DFT results

Calculations on CuBiBaS3 (space group Cmcm, orthorhombic) with HSE06 yield a calculated direct gap Eg^dir of 2.26 eV.

With r²SCAN, we obtain for YSnF7 (space group P21) a calculated direct gap Eg^dir of 6.05 eV.

Calculations on Mn3Li2Te4 (space group I-42m, tetragonal) with HSE06 yield a calculated direct gap Eg^dir of 2.81 eV.

With HSE06, we obtain for ilmenite-type zinc metagermanate a calculated direct gap Eg^dir of 4.64 eV, a theoretical density of 6.25 g/cm^3 and a formation energy with respect to competing phases of 37 meV per atom.

Calculations on Tl2CuIn3S6 (space group R3m) with HSE06 yield a calculated direct gap Eg^dir of 1.65 eV.

With r2SCAN+rVV10, we obtain for sodium tin bromide (NaSnBr3) (space group P31c, trigonal) a calculated direct gap Eg^dir of 2.12 eV.

With HSE06, we obtain for β-tin monosulfide (space group Cmcm, orthorhombic) a calculated direct gap Eg^dir of 1.11 eV. Experiment gives SnS (orthorhombic puckered-layer (Pmcn), Pnma) a smallest direct gap of 1.28 eV (300 K, polarized reflection/transmission).

Calculations on BeNaSb (space group P6_3/mmc, hexagonal) with HSE06 yield a calculated direct gap Eg^dir of 2.12 eV, a theoretical density of 3.69 g/cm^3 and a formation energy with respect to competing phases of -4 meV per atom. When BeNaSb (P63/mmc) is measured, the density is 3.71 g/cm³ (Ni2In type, directly measured density).

Calculations on zircon-type ScVO4 (space group I41/amd) with HSE06 yield a calculated direct gap Eg^dir of 4.16 eV. In the lab, ScVO4 (I41/amd) shows an optical gap of 3.49 eV (77 K, lowest band of the luminescence excitation spectrum).

With HSE06, we obtain for ZnLi4Sb2 (space group R3m, rhombohedral) a calculated direct gap Eg^dir of 0.94 eV.

Calculations on ZnCl2 (space group P42/nmc) with HSE06 yield a calculated direct gap Eg^dir of 5.44 eV.

With PBE+U, we obtain for Mn2F5 (space group C2/c, monoclinic) a calculated direct gap Eg^dir of 0.62 eV.

Calculations on FeTaV2O8 (space group Cm) with r2SCAN+U yield a calculated direct gap Eg^dir of 1.41 eV.

With HSE06, we obtain for Bi2Pb3O3 (space group P2_1/m, monoclinic) a calculated direct gap Eg^dir of 0.21 eV.

With HSE06, we obtain for TcO5S (space group C2/c, monoclinic) a calculated direct gap Eg^dir of 2.11 eV.

With HSE06, we obtain for Cs2CaH4 (space group I4/mmm) a calculated direct gap Eg^dir of 4.08 eV.